Computed values

[r2SCAN meta-GGA] CaPtInSn (Amm2): spectral width of the hyperbolic regime = 0.00 eV, average imaginary part of the interband relative permittivity (800–2500 nm) = 28
[AM05] SrGaInS₄ (P4/nbm) (remark: doubtful: it includes the strain energy of another functional's geometry): E_form = -1.01 eV atom⁻¹
[r2SCAN+rVV10] K2CeErSe4 (P2/m): effective mass of electrons = 1.70 m₀
[r2SCAN+U] Ag5Cu3(PO4)4 (C2/c): E_form = -1.53 eV atom⁻¹
[r2SCAN meta-GGA] Hf₃Zr₃AlSb₂ (P6̄2m): electronic density of states N(EF) with SO coupling = 0.31 per eV per atom
[r2SCAN meta-GGA] Co4Ni8Cu (C2/m): Cu atomic magnetic moment μ(Cu) = 0.04 μB
[r2SCAN meta-GGA] ScFeNiSi₂ (I4̄m2): reflectivity (450 nm) = 39 %, reflectivity (550 nm) = 46 %, reflectivity (633 nm) = 49 %, reflectivity (650 nm) = 49 %
[r2SCAN+U] CaBiFeTiO₆ (R3): density ρ = 6.21 g/cm³
[r2SCAN meta-GGA] NaCaDyF₆ (P3): shortest Dy–F bond length = 2.27 Å, shortest Na–F bond length = 2.28 Å, shortest Ca–F bond length = 2.37 Å
[r2SCAN meta-GGA] Ce2Rh4Pt2B (I4/mmm), (101) surface: surface energy = 1.75 J/m^2
[r2SCAN+rVV10] Zr₃NbFe₈ (P4̄m2): mean atomic volume = 14.5 Å³/atom
[r2SCAN+rVV10] In2SnTe (I-42d), at 300 K: lattice thermal conductivity (κl) along [100] = 4.1 W/(m·K), b-direction phonon thermal conductivity kph = 4.1 W/(m·K), κL along c = 3.7 W/(m·K)
[r2SCAN with HSE06 band edges] ZnGa2O4 (Imma), Mg on Ga's site, site 4a at 0 0 0, in the growth that favours it most (remark: further charges may be stable): charge-state 0 formation energy (EF at the VB maximum) = 1.65 eV, charge-state -1 formation energy (EF at the VB maximum) = 2.41 eV
[HSE06 hybrid DFT] MgZn₂O₃ (P2₁/c): computed smallest valence-to-conduction band separation at the same k-point = 3.43 eV; vs experiment: MgZn2O3 (alloy, P63mc): band gap 3.99 eV (film, optical transmission)
[r2SCAN meta-GGA] MnFeZnN (R3m): Mn 3d orbital occupancy per atom = 5.5, centroid of the occupied Mn 3d PDOS (EF = 0) = -3.33 eV, Fe 3d orbital occupancy per atom = 6.5, centroid of the occupied Fe 3d PDOS (EF = 0) = -3.44 eV, Zn 3d orbital occupancy per atom = 10, centroid of the occupied Zn 3d PDOS (EF = 0) = -7.55 eV
[r2SCAN+rVV10] C₁₃H₁₄Cl₂N₂Pb (P2₁/m): incompressibility = 15 GPa